Calculated properties

Task: estimate the r2SCAN meta-GGA result for the (201) surface plane of SrAs3 (No. 12).
Answer: work function 4.1 eV

Task: estimate the r2SCAN meta-GGA result for BaGeSi3O9 (No. 188) (at a temperature of 300 K).
Answer: heat-carrier mean free path (median) 13 nm, median velocity of the phonons responsible for heat conduction 3.1 km s⁻¹ and median lifetime of the phonons responsible for heat conduction 5.2 ps

Task: estimate the r2SCAN+D3(BJ) result for a sheet of Sb2S3 (No. 11) (3L).
Answer: valence band maximum below the vacuum level 5.2 eV

Task: estimate the r2SCAN+U result for BaCaCo2F8 (P-1).
Answer: heat of formation -3.2 eV/atom

Task: estimate the r2SCAN+rVV10 result for SbH4PO4F6 (C2/c).
Answer: electron effective mass for density of states calculations 0.91 m0, N_C (300 K) 2.2e+19 cm⁻³, gap to the next-higher conduction band 0.16 eV, effective hole mass 18 m0, m*_DOS,h 11 m0 and N_v at 300 K 9.5e+20 cm⁻³

Task: estimate the r2SCAN+rVV10 result for C32H36FeN4 (P-1).
Answer: bulk elastic modulus 14 GPa

Task: estimate the r2SCAN meta-GGA result for orthorhombic SrCeO3.
Answer: linear strain along a (%) per 1% increase in volume 0.29, Δb/b (%) per 1% ΔV/V 0.38 and percentage change in lattice constant c for a volume change of 1% 0.32

Q: What does r2SCAN meta-GGA give for PbTi3O7 (No. 11)?
A: The bulk elastic modulus is 151 GPa.

Task: estimate the r2SCAN+rVV10 result for CsAg4Cl7 (No. 71).
Answer: rms vibrational amplitude of cesium along a single axis at T = 0 K 0.054 Å, rms vibrational amplitude of silver along a single axis at T = 0 K 0.048 Å and rms vibrational amplitude of chlorine along a single axis at T = 0 K 0.066 Å

Task: estimate the r2SCAN meta-GGA result for CaBiO2Cl (No. 11) (at a temperature of 300 K).
Answer: cubic-to-harmonic force ratio in percent at classical thermal displacements 18, four-phonon scattering as a percentage of all scattering of heat-carrying phonons 10 and percentage of lattice thermal conductivity from wave-like tunnelling 6

Q: What does r2SCAN meta-GGA give for Ba5Bi5O13 (No. 5)?
A: The electron effective mass at 8° from [101] is 0.46 m0, the effective mass of electrons along the crystallographic b axis is 1.1 m0 and the conduction-band effective mass at 21° from the a axis is 4.2 m0.

Q: What does rVV10 give for Mg2CdI6 (No. 12)?
A: The bulk elastic modulus is 20 GPa.

Task: estimate the r2SCAN meta-GGA result for Ti2AlC (No. 160).
Answer: imaginary dielectric function ε_2 (interband only) at 3 eV 15 and imaginary dielectric function ε_2 (interband only) at 5 eV 12

Q: What does r2SCAN+rVV10 give for CaIn4SnS8 (No. 160)?
A: The imaginary dielectric function ε_2 (interband only) at 3 eV is 4.0 and the imaginary dielectric function ε_2 (interband only) at 5 eV is 8.3.

Q: What does PET-OMAD-S+D3(BJ) (machine-learned potential) give for In3PAs2 (No. 44)?
A: The heat of formation is -0.1 eV/atom.

Task: estimate the r2SCAN meta-GGA result for MgMoSn4 (No. 140).
Answer: Mo 4d partial density of states at the Fermi level per eV per Mo atom 1.95, Sn 5s partial density of states at the Fermi level per eV per Sn atom 0.055 and Sn 5p partial density of states at the Fermi level per eV per Sn atom 0.50

Q: What does r2SCAN+rVV10 give for Cd2Ge2As3P (No. 5)?
A: The net magnetic moment μ is 0.0 Bohr magnetons per atom.

Task: estimate the r2SCAN+U shifted to the HSE06 gap result for Bi4CoAl7O18 (No. 3).
Answer: direct absorption onset at α = 1 μm⁻¹ 4.10 eV, computed excess of the optical onset over the energy gap 0.26 eV, direct absorption onset at α = 10 μm⁻¹ 5.11 eV, coefficient of direct absorption for 589 nm light 0.00 per μm and theoretical maximum power conversion efficiency of a 0.5 μm thick solar cell from direct absorption 0.0 %

Q: What does r2SCAN meta-GGA give for Cu2In2SiS6 (C2)?
A: The bulk elastic modulus is 58 GPa.

Task: estimate the r2SCAN meta-GGA result for a dilute Rh solute in Cu3Au-type Ni3Pt (remark: it replaces Pt).
Answer: enthalpy of dissolution per solute atom at saturation -0.03 eV, solute-induced volume change -0.5 Å³ per solute atom and solute magnetic moment 0.9 Bohr magnetons

Q: What does r2SCAN meta-GGA give for Y2MoMnSi2C (Cm)?
A: The elastic modulus c44 is 106 GPa, the elastic modulus c55 is 73.7 GPa, the elastic modulus c66 is 78.7 GPa, the elastic modulus c15 is 19.5 GPa, the elastic modulus c25 is -5.9 GPa and the elastic modulus c35 is -7.3 GPa.

Q: What does r2SCAN with the gap of HSE06, with independent particles give for NaPb2BiO6 (No. 146)?
A: The extinction coefficient κ of the film at a wavelength of 633 nm is 0.00 and the real part of the film's complex refractive index at 633 nm is 2.94.

Q: What does HSE06 hybrid DFT give for ZnAl2GeN4 (I-42m)?
A: The electronic dielectric constant is 4.66, the index of refraction (n) is 2.16, the birefringence Δn is 0.001, the optical reflectivity at photon energies below E_g is 0.135 and the α_el is 11.4 Å³ per formula unit.

Task: estimate the PBE+D3 result for tetragonal LaOCl (No. 129).
Answer: volume per atom 19 Å3/atom
Experiment gives LaOCl (P4/nmm) a volume of 19.47 Å³/atom (293 K, diffraction).